DFT results

Y-Pt-Al compound Y₃Pt₃Al₈ (C2/m); r²SCAN; volume 18.2 A^3/atom
Mn3Pd4Sn (I4/mmm); r²SCAN; volume 15.6 A^3/atom
Mn-Co-Mg compound Mn₂CoMg (F4̄3m); r²SCAN (remark: not the ground state); volume 14.3 A^3/atom
MnFe2PdNi2 (P4mm); MACE-MPA-0 (machine-learned potential); volume 12.7 A^3/atom
Cd2SnO4 (Pbam), -1.2% biaxial strain in the (100) plane; r2SCAN+SOC; volume 12.5 A^3/atom [experiment: unstrained Cd2SnO4 (Pbam): volume = 12.51 Å³/atom (diffraction)]
Ba-Y-Mg compound Ba₄YMg₅ (P4/mmm); r²SCAN; volume 38.4 A^3/atom
Hf-Pd-Ga compound HfPdGa₂ (P4/mmm); r²SCAN; volume 16.4 A^3/atom
Sc8Ni2Ir (C2/m); r²SCAN; volume 19.7 A^3/atom